Calculated properties

Formula; Symmetry; System; observed; Functional; Remark; Result
monoclinic LaRhF7; No. 14; -; -; r²SCAN; -; "modulus of rigidity 22.9 GPa; Young's modulus of elasticity 57.4 GPa; Poisson's ratio (μ) 0.25; crystal density 4.42 g/cm3; bulk modulus B 35.2 GPa; universal anisotropy index (5G_V/GR + KV/KR − 6) 3.7"
epsilon-Bi2O3; Pccn; -; Bi2O3 (P21/c): formation enthalpy -138 kcal/mol (298 K); r2SCAN+rVV10; -; formation energy from the elements -1.33 eV atom⁻¹
orthorhombic ordered Ba0.5Ca0.5Ge; No. 62; -; -; r²SCAN; -; "5p orbital population per Ba atom (occupied states) 6.0; mean energy of the filled barium 5p states measured from the Fermi level -13.97 eV; 4s orbital population per Ge atom (occupied states) 1.6; mean energy of the filled germanium 4s states measured from the Fermi level -8.28 eV; 4p orbital population per Ge atom (occupied states) 3.5; mean energy of the filled germanium 4p states measured from the Fermi level -2.20 eV"
trigonal Zr8C3N3S2; No. 164; -; -; r²SCAN; -; "4d orbital population per Zr atom (occupied states) 2.7; mean energy of the filled zirconium 4d states measured from the Fermi level -3.78 eV; 2p orbital population per C atom (occupied states) 3.3; mean energy of the filled carbon 2p states measured from the Fermi level -3.41 eV; 2p orbital population per N atom (occupied states) 4.1; mean energy of the filled nitrogen 2p states measured from the Fermi level -5.32 eV"
hexagonal Sr6CuBi2; No. 189; -; -; r2SCAN+rVV10; -; "convex hull distance ΔE_hull 86 meV/atom; cohesive energy per atom 2.90 eV atom⁻¹; crystal density 4.98 g/cm3; ΔEf with SOC -0.561 eV atom⁻¹"
Pb2GdAl3O8; Pn-3m; -; -; r²SCAN; -; "elastic tensor component C11 152 GPa; elastic tensor component C12 85.7 GPa; elastic tensor component C44 67.6 GPa"
Bi12GaO20; I23; (210) surface; -; r2SCAN+rVV10; -; work function 5.38 eV
tetragonal NaDyO2; No. 141; -; -; r²SCAN; 4f levels left out; "convex hull distance ΔE_hull 0.0 meV/atom; crystal density 6.69 g/cm3"
monoclinic Mg2Si2AsP3; No. 5; -; -; r2SCAN + spin-orbit coupling; -; intrinsic electron or hole concentration at 900 K 3.4e+15 cm^-3
gamma-Ge3N4; -; at a pressure of 5 GPa; Ge3N4 (Fd-3m) at ambient pressure: refractive index 2.4 (Brillouin scattering combined with laser ultrasonics); r²SCAN; -; "lowest optical-branch frequency at the BZ center (negative for an imaginary mode) 158.6 1/cm; mean clamped-ion dielectric constant 6.173; mean long-wavelength refractive index 2.485; optical birefringence (extraordinary minus ordinary) 0.000"
tetragonal La2Pd4As3Sb; No. 115; -; -; HSE06; -; DOS within ~0.2 eV of EF 0.352 states/eV per atom
trigonal TiPt2SSe5; No. 156; +3% biaxial strain in (0001), no Poisson relaxation; -; r2SCAN+D3(BJ); -; "avg. NN distance rNN 2.530 Å; shortest Pt–neighbor distance in the first coordination shell 2.454 Å; maximum first-shell bond length around platinum 2.522 Å"